Formula & Symmetry & Case & Method & Remark & Result & experimental value \\
\hline
strontium lead selenide (SrPb2Se3) & P-3m1 & - & DFT (LDA) & - & directional harmonic mean hole mass ⟨1/mh*⟩⁻¹ 0.258 m_0 & - \\
6H-zinc sulphide & - & hydrogen in an interstitial position & DFT-HSE06 & - & E(-1/+1) - E_VBM 2.23 eV; E_CBM - E(-1/+1) 1.16 eV & - \\
calcium zinc oxide (Ca3ZnO) & Pm-3m & - & DFT-HSE06 & - & K0 48 GPa & - \\
zirconium tantalum carbide (ZrTa3C4) & R-3m & - & DFT-r2SCAN & - & magnetization M 0.00 Bohr magnetons per atom & - \\
cubic ZIS & - & fluorine dopant on a sulfur site, in the growth that favours it most & r2SCAN with HSE06 band edges & - & formation energy ΔEf with the Fermi level at the center of the bandgap -0.08 eV & - \\
calcium gallium molybdenum oxide (CaGa2MoO6) & C2/c & - & r2SCAN+U & - & antiferromagnetic ordering temperature 10 K; mean-field ordering temperature 15 K; θCW -20 K; magnon bandwidth 4.8 meV; highest magnon speed 3.0 km s⁻¹; magnon velocity (minimum) 1.1 km s⁻¹ & - \\
Ag8In3Sn intermetallic & R3m & - & DFT-r2SCAN & - & mean atomic volume 20.1 Å³/atom & - \\
Mn3Ta2O8 & I41/a & - & DFT-PBEsol & - & lattice parameter along the a axis 11.171 Å; unit-cell parameter c 9.745 Å & a = 11.273 Å (tetragonal anion-deficient fluorite-related, 300 K, powder neutron diffraction) \\
scandium chromium gallium nitride (Sc2Cr4Ga3N3) & C2/c & - & r2SCAN shifted to the HSE06 gap & - & n∞ 5.03; ε∞ 25.3; n(589 nm) 3.69; Δn (long-wavelength limit) 0.255; birefringence (λ = 589 nm) 1.061; photon energy at which the direct absorption coefficient reaches 1 μm⁻¹ 1.09 eV & - \\
CsRbNaBi & P63mc & - & r2SCAN+rVV10 & - & electric field gradient Vzz at Bi -4.74 ×10²¹ V/m²; Bi quadrupolar asymmetry parameter ηQ 0.00; magnitude of CQ(Bi) 48.4 MHz; highest ν_NQR(Bi) 8.06 MHz & - \\
Sr2Mn2Si2C & C2/m & - & DFT-r2SCAN & - & average spin moment per Mn atom including induced moments 2.79 Bohr magnetons & - \\
AgSbS & Pnma & - & DFT-r2SCAN & - & directional harmonic mean hole mass ⟨1/mh*⟩⁻¹ 0.209 m_0 & - \\
thallium indium oxide (TlInO3) & R-3 & - & r2SCAN shifted to the HSE06 gap & - & n∞ 2.31; ε∞ 5.33; n(589 nm) 2.61; Δn (long-wavelength limit) 0.057; birefringence (λ = 589 nm) 0.136; photon energy at which the direct absorption coefficient reaches 1 μm⁻¹ 1.77 eV & - \\
Zn2MnTe3 & Cc & - & r2SCAN+rVV10 & - & electron occupation of the 3d subshell per zinc atom 10; normalized first moment of the occupied Zn 3d projected density of states about the VBM -6.79 eV; electron occupation of the 3d subshell per manganese atom 5.4; normalized first moment of the occupied Mn 3d projected density of states about the VBM -2.94 eV; electron occupation of the 5s subshell per tellurium atom 1.9; normalized first moment of the occupied Te 5s projected density of states about the VBM -10.98 eV & - \\
Ca2Zn3S4Se & I-4m2 & - & DFT-PBEsol & doubtful & directional harmonic mean hole mass ⟨1/mh*⟩⁻¹ 0.860 m_0 & - \\
C7H4N4O3Zn & P21/c & - & r2SCAN+rVV10 & - & valence-band hole effective mass at an angle of 13° to the reciprocal axis a* 7.2 m_0; hole effective mass along [010] 13 m_0; effective mass of holes at 13° to the c-axis 17 m_0 & - \\